1. LiNbSe3 (Cc, No. 9): DFT-HSE06 computed bandgap 1.17 eV
2. rhombohedral cobalt zirconium hexafluoride: r2SCAN+U computed bandgap 4.00 eV
3. Cs2AgCdCl5 (Cmc2_1, No. 36): DFT-HSE06 computed bandgap 3.89 eV
4. C10H19Br2N3 (P21): DFT-HSE06 computed bandgap 4.16 eV
5. Y2Fe3 (Cmce, No. 64): DFT-r2SCAN computed bandgap 0.00 eV
6. ordered Sc0.25In0.5Al0.25N (R3m, No. 160), under biaxial strain of +2% in the (0001) plane: evGW0@r2SCAN computed bandgap 2.46 eV
7. ordered InTe0.5S2.5 (P1, No. 1): GW (G0W0 from r2SCAN) computed bandgap 2.88 eV
8. cesium bismuth double molybdate (P-3, No. 147): DFT-r2SCAN computed bandgap 3.92 eV
9. LaRhSe3 (Pnma, No. 62): DFT-HSE06 computed bandgap 0.71 eV
10. CsSbSe2 (P21/c): PBE0 computed bandgap 2.65 eV
11. ordered In0.5Ga0.5S0.25Te0.75 (P3m1, No. 156): HSE06+D3(BJ) computed bandgap 0.99 eV
12. Rb4Y3PaS8 (R-3m, No. 166): DFT-HSE06 computed bandgap 0.00 eV
13. SrCu4P2 (R-3m, No. 166): DFT-HSE06 computed bandgap 0.00 eV
14. MgAg2SiS4 (Pmn2_1, No. 31): HSEsol computed bandgap 2.75 eV
15. beta-PdCu: DFT-r2SCAN computed bandgap 0.00 eV [experimental value: band gap = 0 eV (metallic, no gap)]
16. RhAg5 (P4/mmm): DFT-HSE06 computed bandgap 0.00 eV
17. K2Y4(CN2)7 (C2/m, No. 12): DFT-r2SCAN computed bandgap 2.82 eV
18. PdSbO4 (Pnc2): DFT-r2SCAN computed bandgap 0.00 eV
19. BiSb3Se3 (R-3m), on the lattice of BiSb3Te3: HSE06+D3(BJ) computed bandgap 0.00 eV
20. lithium metavanadate (R3c, No. 161): DD-r2SCANH computed bandgap 4.16 eV [experimental value: LiVO3 (C2/c): band gap = 3.1 eV (powder, 295 K, diffuse reflectance)]
21. Na6ZnO4 (P6_3mc, No. 186): DFT-HSE06 computed bandgap 3.17 eV
22. potassium trithiostannate (P-1, No. 2): DFT-HSE06 computed bandgap 3.38 eV
23. Pd2Ni2Zn3(10-11) slab (R-3m, No. 166), film thickness 3.5 Å: HSEsol computed bandgap 0.00 eV
24. Ge2OF2 (C2/m, No. 12): GW (G0W0 from r2SCAN) computed bandgap 5.38 eV